First-principles data

With PET-OMAD-S (machine-learned potential), we obtain for Cs2Rb2BeAsP (R3m, no. 160) a volume per atom of 38 A^3/atom. Calculations on YWN2 (P-1, no. 2) with DFT-r2SCAN yield a volume per atom of 12 A^3/atom. Calculations on LaZn3As3 (R-3, no. 148) with DFT-r2SCAN yield a volume per atom of 23 A^3/atom. In experiments on LaZn3As3 (Pnma), the volume is 21.41 Å³/atom (296 K, diffraction). With r²SCAN+rVV10, we obtain for CePt2B2C (I4/mmm, no. 139) a volume per atom of 13 A^3/atom.